When chalcopyrite InAlAs2 [I-42d] is calculated with r2SCAN+rVV10, the theoretical lowest direct bandgap is 1.34 eV. We ran HSE06 on orthorhombic AlSb3O6 [Cmc21] and found that its theoretical lowest direct bandgap is 4.18 eV and its theoretical band gap in the presence of spin-orbit coupling is 4.09 eV. When Er2TeSe2 [Immm] is calculated with HSE06 (remark: 4f levels left out), the theoretical lowest direct bandgap is 2.58 eV, the theoretical band gap in the presence of spin-orbit coupling is 1.84 eV and the theoretical E_g^dir (with SOC) is 2.50 eV. When orthorhombic Na4LiCuF8 [Cmmm] is calculated with HSE06, the theoretical lowest direct bandgap is 4.13 eV. When monoclinic GdCrOS2 [C2/m] is calculated with HSE06, the theoretical lowest direct bandgap is 1.95 eV. When Sr2YOsO6 [P21/c] is calculated with HSE06, the theoretical lowest direct bandgap is 2.41 eV. When monoclinic AuTeI [P21/c] (geometry from r2SCAN plus rVV10 nonlocal correlation) is calculated with LC-ωPBE, the theoretical lowest direct bandgap is 5.29 eV. In experiments on AuTeI (P21/c), the optical gap is 0.9 eV (approximate value, spectral reflectance). When monoclinic PaTaO5 [C2/c] is calculated with HSE06, the theoretical lowest direct bandgap is 4.43 eV, the theoretical band gap in the presence of spin-orbit coupling is 4.37 eV and the theoretical E_g^dir (with SOC) is 4.37 eV. When SrNiIn2O5 [C2/m] is calculated with r2SCAN+U, the theoretical lowest direct bandgap is 2.13 eV. When triclinic CrTi6O12 [P-1] is calculated with HSE06, the theoretical lowest direct bandgap is 1.33 eV. We ran HSE06 on cubic sodium ferrite [P213] and found that its theoretical lowest direct bandgap is 3.96 eV, its crystallographic density D_x is 3.14 g cm⁻³ and its energy above the convex hull of competing phases is 108 meV/atom. As measured, NaFeO2 (phase not stated) has a density of 4.05 g/cm³. When monoclinic Cs3SmU2S6 [C2/m] is calculated with HSE06 (remark: 4f levels left out), the theoretical lowest direct bandgap is 0.55 eV. When monoclinic CsRbIn2Cl4 [P2/m] is calculated with HSE06, the theoretical lowest direct bandgap is 3.46 eV and the theoretical band gap in the presence of spin-orbit coupling is 3.29 eV. We ran HSE06 on trigonal KCoCdH6 [P312] and found that its theoretical lowest direct bandgap is 4.12 eV and its theoretical band gap in the presence of spin-orbit coupling is 3.38 eV. When EuI2·2H2O [C2/c] is calculated with HSE06, the theoretical lowest direct bandgap is 3.58 eV and the theoretical band gap in the presence of spin-orbit coupling is 3.27 eV. When orthorhombic terbium scandate [Pnma] is calculated with optB86b-vdW (remark: 4f levels left out), the theoretical lowest direct bandgap is 4.50 eV. Measurements on TbScO3 (Pnma) find a band gap of 5.61 eV (film, ellipsometry). We ran HSE06 on triclinic C15H15NO4 [P-1] and found that its theoretical lowest direct bandgap is 2.96 eV and its theoretical band gap in the presence of spin-orbit coupling is 2.32 eV. When monoclinic MgMn3TiO8 [Cm] is calculated with HSE06, the theoretical lowest direct bandgap is 2.68 eV. When monoclinic Na2CdSi2S6 [Cc] is calculated with HSE06, the theoretical lowest direct bandgap is 4.10 eV and the theoretical band gap in the presence of spin-orbit coupling is 4.10 eV. We ran HSE06 on C12H8Cl2CoN4S2 [P-1] and found that its theoretical lowest direct bandgap is 2.82 eV. We ran HSE06 on Li2AgYBr6 [C2] and found that its theoretical lowest direct bandgap is 4.89 eV and its theoretical band gap in the presence of spin-orbit coupling is 4.71 eV. When monoclinic ZnNiPdO4 [P2/m] is calculated with r2SCAN+U, the theoretical lowest direct bandgap is 1.82 eV. When MgCdTe2 [Amm2] is calculated with HSE06, the theoretical lowest direct bandgap is 2.23 eV, the theoretical band gap in the presence of spin-orbit coupling is 1.98 eV and the theoretical E_g^dir (with SOC) is 1.98 eV. We ran r2SCAN+rVV10 on tetragonal molybdenum tetrafluoride oxide [I4] and found that its theoretical lowest direct bandgap is 4.29 eV. We ran HSE06 on monoclinic Tl3Pu2SbSe6 [C2/m] and found that its theoretical lowest direct bandgap is 1.33 eV. When orthorhombic ZnBeTe2 [Pmn21] is calculated with GW (G0W0 from r2SCAN), the theoretical lowest direct bandgap is 3.02 eV, the quasiparticle renormalization factor Z at the VBM is 0.79, the quasiparticle weight at the conduction band minimum is 0.81, the theoretical band gap in the presence of spin-orbit coupling is 2.77 eV and the theoretical E_g^dir (with SOC) is 2.77 eV. When triclinic C16H28Mg3N2O24 [P-1] is calculated with HSE06, the theoretical lowest direct bandgap is 4.48 eV and the theoretical band gap in the presence of spin-orbit coupling is 4.48 eV. When monoclinic Ga4GeSe7 [Pc] is calculated with HSE06, the theoretical lowest direct bandgap is 2.59 eV and the theoretical band gap in the presence of spin-orbit coupling is 2.53 eV. We ran HSE06 on triclinic Co3TeO8 [P1] and found that its theoretical lowest direct bandgap is 1.35 eV and its theoretical band gap in the presence of spin-orbit coupling is 1.22 eV. When spinel zinc iron oxide (lattice parameters and atomic positions from r2SCAN+U) is calculated with PBE0, the theoretical lowest direct bandgap is 3.63 eV. Experiment gives it a smallest direct gap of 2.33 eV (spinel, ceramic, optical, partially inverted spinel, diffuse reflectance). We ran HSE06 on ReO3-type scandium(III) fluoride and found that its theoretical lowest direct bandgap is 9.34 eV. We ran HSE06 on Ruddlesden–Popper Li2CaTa2O7 [Pnma] and found that its theoretical lowest direct bandgap is 4.56 eV, its theoretical band gap in the presence of spin-orbit coupling is 4.53 eV and its theoretical E_g^dir (with SOC) is 4.55 eV.